| crystal | space group | system | measured | theory | remark | result |
|---|---|---|---|---|---|---|
| cubic PdTa₃ | Pm-3n | - | - | DFT (r2SCAN) | - | bulk modulus K 220 GPa |
| tetragonal Cu₃HfZr₂ | P4/mmm | - | - | PET-OMat-S (machine-learned potential) | - | V/N 17.2 Å^3/atom |
| CuSe3Br | Pmna | - | - | B3LYP | - | shear modulus of a randomly oriented polycrystal 7.74 GPa; polycrystalline Young's modulus E 19.8 GPa; isotropic Poisson ratio ν 0.280; C11 55.2 GPa; C12 8.2 GPa; C13 12.2 GPa |
| Ti5As3 | Pnma | - | - | r2SCAN, from the Fermi surface | - | average Drude plasma frequency 1.63 eV |
| Ge2ON2 | Cmc21 | - | - | DFT (r2SCAN) | - | 44 component of the elastic stiffness tensor in Voigt notation 105 GPa; 55 component of the elastic stiffness tensor in Voigt notation 36.9 GPa; 66 component of the elastic stiffness tensor in Voigt notation 47.2 GPa |
| orthorhombic CdBa₂Se₃ | Pnma | - | volume 30.79 Å³/atom (diffraction) | DFT-PBEsol | - | V/N 30.2 Å^3/atom |
| amorphous W69N31 | - | - | - | DFT (r2SCAN) | a learned potential made the glass | density 16.13 g/cc; average coordination number 9.85; average bond length d_avg 2.665 Å; energy of formation ΔEf 0.0980 eV/atom |
| monoclinic Pd₄Zr₂HfP₄ | Pm | - | - | hybrid DFT (HSE06) | - | calculated bandgap energy 0.00 eV |
| rhombohedral Sc₈CTe₄S₃ | R-3m | - | - | hybrid DFT (HSE06) | - | calculated bandgap energy 0.00 eV |
| orthorhombic CuBSe₂ | Pna2₁ | - | - | DFT (r2SCAN) | - | 11 component of the elastic stiffness tensor in Voigt notation 170 GPa; 12 component of the elastic stiffness tensor in Voigt notation 66.4 GPa; 13 component of the elastic stiffness tensor in Voigt notation 45.9 GPa; 22 component of the elastic stiffness tensor in Voigt notation 172 GPa; 23 component of the elastic stiffness tensor in Voigt notation 46.3 GPa; 33 component of the elastic stiffness tensor in Voigt notation 207 GPa |
| tetragonal ZnNbTi | P4/nmm | - | - | DFT (r2SCAN) | - | spectral extent of optical hyperbolicity 0.00 eV; interband ε2 averaged over 800–2500 nm 54 |
| monoclinic SiSe₂ | P2₁/c | point defect Si_Se, reduced coordinates (0.49, 0.19, 0.73), position 4e | - | r2SCAN+rVV10 with HSE06 band edges | - | number of unpaired electrons per defect of charge +2 0.00; number of unpaired electrons per defect of charge +1 1; number of unpaired electrons per defect of charge 0 0.00; number of unpaired electrons per defect of charge -1 1; number of unpaired electrons per defect of charge -2 0.00 |
| tetragonal CuBiOSe | P4/nmm | point defect Bi_Cu | - | r2SCAN with HSE06 band edges | further charges may be stable | E(+2/+1) - E_VBM 1.13 eV; E_CBM - E(+2/+1) 0.00 eV; E(+1/0) - E_VBM 1.13 eV; E_CBM - E(+1/0) 0.00 eV |
| zircon VScO₄ | - | - | volume 11.72 Å³/atom (diffraction) | PET-OMat-S (machine-learned potential) | - | V/N 12.2 Å^3/atom |
| rhombohedral BePt₇OsSi₃ (11-20) | R3m | - | - | DFT (r2SCAN) | - | γ_surf 1.97 J/m^2 |
| YIrH5 | Immm | - | - | DFT (r2SCAN) | - | unscreened Drude plasma energy 4.00 eV; lowest of the three principal unscreened plasma energies 0.77 eV; lowest bulk plasmon energy 2.64 eV; interband transition threshold 1.53 eV; width of the transparency window above the plasmon 0.00 eV; solar absorptance of an opaque sample 61 % |
| hexagonal Al₂Pt₃Ca | P6/mmm | - | - | DFT (r2SCAN) | - | formation energy per atom -1.11 eV/atom |
| rhombohedral Al₂S₃ | R-3c | - | density 2.36 g/cm³ (γ); Al2S3 (α, P61): band gap 4.1 eV (300 K) | hybrid DFT (HSE06) | - | calculated lowest direct bandgap 3.72 eV; density 2.91 g/cc; E_hull (compound itself excluded from the hull) 37 meV atom⁻¹ |
| LiLa2NbO6 | P21/c | -1% biaxial strain in the (001) plane | - | DFT (r2SCAN) | - | lowest ω_opt(Γ) (< 0 if imaginary) 74.10 cm⁻¹; average high-frequency dielectric constant 4.612; zero-frequency electronic refractive index (directional average) 2.148 |
| hexagonal Bi₅TiLa₃ | P6₃/mcm | point defect Ca_La, 1 out of 12 | - | hybrid DFT (HSE06) | - | substitutional energy 0.88 eV |
| cubic GaAgCs₂F₆ | Fm-3m | - | - | DFT-PBEsol | - | calculated bandgap energy 2.56 eV |
| Ba3SrPd2 | C2/m | - | - | r2SCAN+rVV10 | - | principal EFG component Vzz at the Sr site 1.38 ×10²¹ V/m²; strontium electric field gradient (EFG) asymmetry parameter 0.08; modulus of the strontium nuclear quadrupole coupling e²Qq/h 10.2 MHz; position of the highest-frequency peak in the strontium NQR spectrum 1.70 MHz |
| cubic Hf₂AgSe₄ | Fd-3m | - | - | r2SCAN+rVV10 | - | density 7.61 g/cc; E_hull (compound itself excluded from the hull) 142 meV atom⁻¹; cohesive energy 5.09 eV/atom; DOS at the Fermi level 0.50 per eV per atom |
| CaYCuTe2Se | Cmcm | electrons | - | HSE06 with spin–orbit coupling | - | Seebeck coefficient at 600 K and a carrier concentration of 1e+18 cm⁻³ -512 μV/K; Seebeck coefficient at 600 K and a carrier concentration of 1e+19 cm⁻³ -315 μV/K; Seebeck coefficient at 600 K and a carrier concentration of 1e+20 cm⁻³ -138 μV/K |